First-principles data

Compound	Symmetry	Functional	Result	experimental value
Cu1 Nb1 Pt1 Rh1	I-4m2	r²SCAN	elastic shear modulus 94.9 GPa; Young's modulus E 252 GPa; Poisson's ratio (μ) 0.33; density 13 g/cm3; B 243 GPa; universal anisotropy 0.87	-
Co2 Pd1 Sc4 Zn1	R-3m	r²SCAN	elastic shear modulus 52.6 GPa; Young's modulus E 134 GPa; Poisson's ratio (μ) 0.27; density 5.74 g/cm3; B 97.5 GPa; universal anisotropy 0.03	-
Cu1 Hf2 N1	Cmcm	r²SCAN	elastic shear modulus 86.3 GPa; Young's modulus E 223 GPa; Poisson's ratio (μ) 0.29; density 12.6 g/cm3; B 180 GPa; universal anisotropy 1.2	-
Ni2IrZn4	I4/mmm	r²SCAN	elastic shear modulus 62.6 GPa; Young's modulus E 166 GPa; Poisson's ratio (μ) 0.32; density 9.85 g/cm3; B 156 GPa; universal anisotropy 2.5	-
BaLaCuTe3	Cmcm	r²SCAN+rVV10	elastic shear modulus 13.1 GPa; Young's modulus E 35.2 GPa; Poisson's ratio (μ) 0.34; density 6.04 g/cm3; B 37.4 GPa; universal anisotropy 10	-
KIn5S8	C2/m	r²SCAN+rVV10	elastic shear modulus 20 GPa; Young's modulus E 52 GPa	-
C6H8ClCuN2	C2/c	r²SCAN+rVV10	elastic shear modulus 7.1 GPa; Young's modulus E 18.8 GPa; Poisson's ratio (μ) 0.33; density 1.93 g/cm3; B 15.9 GPa; universal anisotropy 3.9	-
Fe2Al2SiTe2	R-3m	r²SCAN	elastic shear modulus 19 GPa; Young's modulus E 48 GPa	-
hafnium(IV) nitride (Hf3N4)	R-3m	r²SCAN	elastic shear modulus 88 GPa; Young's modulus E 232 GPa	-
Fe2O3	Pna21	r²SCAN+U	elastic shear modulus 65.6 GPa; Young's modulus E 176 GPa; Poisson's ratio (μ) 0.34; density 4.97 g/cm3; B 185 GPa; universal anisotropy 0.16	Fe2O3 (R-3c): Young's modulus 228 GPa (298 K), density 5.12 g/cm³ (given as specific gravity); Fe2O3 (epsilon, orthorhombic, Pna21): bulk modulus 173 GPa (nanostructure, synchrotron powder XRD in diamond anvil cell); Fe2O3 (hematite, R-3c): Poisson's ratio 0.28; Fe2O3 (trigonal, R-3c): shear modulus 93 GPa (polycrystal, 293 K)
rock-salt thorium mononitride	-	r²SCAN	elastic shear modulus 91 GPa; Young's modulus E 236 GPa	-
LaMgIn2	P4/mmm	r²SCAN	elastic shear modulus 38.3 GPa; Young's modulus E 92.2 GPa; Poisson's ratio (μ) 0.20; density 6.08 g/cm3; B 51.3 GPa; universal anisotropy 0.13	-
Fe1 K1 O6 Te1	P312	r²SCAN+U	elastic shear modulus 29.7 GPa; Young's modulus E 76.0 GPa; Poisson's ratio (μ) 0.28; density 3.99 g/cm3; B 44.6 GPa; universal anisotropy 2.9	-
B1 Co6 Sn2	Fm-3m	r²SCAN	elastic shear modulus 60 GPa; Young's modulus E 161 GPa	-
SrCu3Ru4O12	Im-3	r²SCAN	elastic shear modulus 102 GPa; Young's modulus E 266 GPa; Poisson's ratio (μ) 0.31; density 7.04 g/cm3; B 234 GPa; universal anisotropy 0.31	-
ordered W0.5Mo0.5O3	Amm2	r²SCAN	elastic shear modulus 59.6 GPa; Young's modulus E 155 GPa; Poisson's ratio (μ) 0.30; density 5.53 g/cm3; B 122 GPa; universal anisotropy 0.78	-
α-germanium monosulfide	-	r²SCAN+rVV10	elastic shear modulus 23.6 GPa; Young's modulus E 56.4 GPa; Poisson's ratio (μ) 0.20; density 4.12 g/cm3; B 26.4 GPa; universal anisotropy 1.5	density 4.24 g/cm³ (orthorhombic), bulk modulus 40.7 GPa (alpha-SnS type)
antiperovskite Mg3AsN	Pm-3m	r²SCAN	elastic shear modulus 80.4 GPa; Young's modulus E 188 GPa; Poisson's ratio (μ) 0.17; density 3.62 g/cm3; B 95.3 GPa; universal anisotropy 0.04	-
PtZnGe	F-43m	r²SCAN	elastic shear modulus 15 GPa; Young's modulus E 44 GPa	-
Ag1 La2 Ni2	P4/mbm	r²SCAN	elastic shear modulus 14.6 GPa; Young's modulus E 40.8 GPa; Poisson's ratio (μ) 0.39; density 7.70 g/cm3; B 64.4 GPa	-
Hf2 Rh1	I4/mmm	r²SCAN	elastic shear modulus 62.1 GPa; Young's modulus E 165 GPa; Poisson's ratio (μ) 0.32; density 13.7 g/cm3; B 156 GPa; universal anisotropy 0.28	-
stalderite (TlCuZn2As2S6)	-	r²SCAN	elastic shear modulus 19 GPa; Young's modulus E 48 GPa	-
guanidinium tribromocadmate (CdCN3H6Br3)	C2/c	r²SCAN+rVV10	elastic shear modulus 5.5 GPa; Young's modulus E 14.7 GPa; Poisson's ratio (μ) 0.35; density 3.28 g/cm3; B 14.7 GPa; universal anisotropy 2.9	-
As3 La1 Zn3	R-3	r²SCAN	elastic shear modulus 35.9 GPa; Young's modulus E 90.6 GPa; Poisson's ratio (μ) 0.26; density 5.85 g/cm3; B 63.0 GPa; universal anisotropy 0.43	-